{"compound": "non-crystalline Co66B28C6", "method": "r²SCAN", "remark": "a learned potential made the glass", "cv (harmonic, 100 K) [J/g·K]": 0.216, "cv (harmonic, 150 K) [J/g·K]": 0.321, "cv (harmonic, 200 K) [J/g·K]": 0.392, "cv (harmonic, 250 K) [J/g·K]": 0.441, "cv (harmonic, 300 K) [J/g·K]": 0.475, "cv (harmonic, 400 K) [J/g·K]": 0.516}
{"compound": "Fr2TeS2 (1 1 0)", "space_group": "Cmc2_1, orthorhombic", "system": "6.4 Å slab", "method": "r²SCAN", "surface energy σ [J/m²]": 0.2}
{"compound": "NiPt4Au", "space_group": "P4/mmm, tetragonal", "method": "r2SCAN + spin-orbit coupling", "orbital magnetic moment of gold with spins along c [Bohr magnetons]": -0.001, "m_orb(Au) for M ∥ a [Bohr magnetons]": 0.003}
{"compound": "K2VI4Br2", "space_group": "C2/m, monoclinic", "method": "r2SCAN+U+rVV10", "magnitude of the spin contribution to the vanadium magnetic moment in the presence of SOC [Bohr magnetons]": 1.19, "spin contribution to the total magnetic moment with SOC [μB per formula unit]": 1.03}
{"compound": "cubic K2MnF6", "method": "r2SCAN+U", "vibrational free energy at 50 K [meV per atom]": 50, "vibrational free energy at 100 K [meV per atom]": 46, "vibrational free energy at 200 K [meV per atom]": 30, "vibrational free energy at 298 K [meV per atom]": 5, "vibrational free energy at 600 K [meV per atom]": -110, "vibrational free energy at 1000 K [meV per atom]": -320}
{"compound": "CrNbMoO6", "space_group": "C2/c, monoclinic", "method": "r2SCAN+U", "compression modulus [GPa]": 224}
{"compound": "Pr2Fe2O3Se2", "space_group": "I4/mmm, tetragonal", "system": "(001) biaxial strain, ε = +1.5%", "method": "HISS", "maximum spin magnetic moment on a single atom [Bohr magnetons]": 3.341}
{"compound": "ordered Ti3Cr3Ge1.5Si0.5Sb", "space_group": "P-6, hexagonal", "method": "PBEsol", "E_form [eV/atom]": -0.4}
{"compound": "cubic CsPbCl3", "space_group": "Pm-3m", "method": "r2SCAN+rVV10", "E_form [eV/atom]": -1.8}
{"compound": "TiMnFeAl", "space_group": "F-43m, cubic", "method": "r²SCAN", "log-log slope of magnetic moment versus volume": 1.30, "B [GPa]": 113}
{"compound": "Sc3CSbN", "space_group": "P-3m1, trigonal", "method": "r²SCAN", "imaginary part of the interband dielectric function at 0.5 eV": 23, "imaginary part of the interband dielectric function at 0.75 eV": 29, "imaginary part of the interband dielectric function at 1 eV": 33, "imaginary part of the interband dielectric function at 1.25 eV": 27, "imaginary part of the interband dielectric function at 1.5 eV": 16, "imaginary part of the interband dielectric function at 2 eV": 14}
{"compound": "Cs2Th(NO3)6", "space_group": "P2_1/c, monoclinic", "method": "r2SCAN shifted to the HSE06 gap", "index of refraction at 47° to the a-axis for a wavelength of 589 nm": 1.65, "principal index of refraction at λ = 589 nm with vibration direction 17° from c": 1.65, "refractive index at 589 nm for light polarized along b": 1.70, "experimental value": "Cs2Th(NO3)6 (phase not stated): refractive index 1.613 (at 589 nm, greatest principal value)"}
{"compound": "rutile MgF2", "method": "r2SCAN0", "mean atomic volume [Å3/atom]": 11, "experimental value": "volume 10.88 Å³/atom (diffraction)"}
{"compound": "CsCrP2Se4S3", "space_group": "C2", "method": "r2SCAN+rVV10 shifted to the HSE06 gap", "n(589 nm, E ⊥ ab)": 2.46, "refractive index at 589 nm for light polarized along b": 2.60, "refractive index along the a axis at 589 nm": 2.74}
{"compound": "Tb5Ge3C", "space_group": "P6_3/mcm, hexagonal", "method": "r²SCAN", "dip position in the reflection spectrum [nm]": 660, "R at the reflectance dip [%]": 41}
{"compound": "Sr2CdWO6 (0 0 1)", "space_group": "P2_1/c, monoclinic", "system": "2 O termination above CdW, from the bulk band edges", "method": "r²SCAN", "surface electron affinity [eV]": 2.9}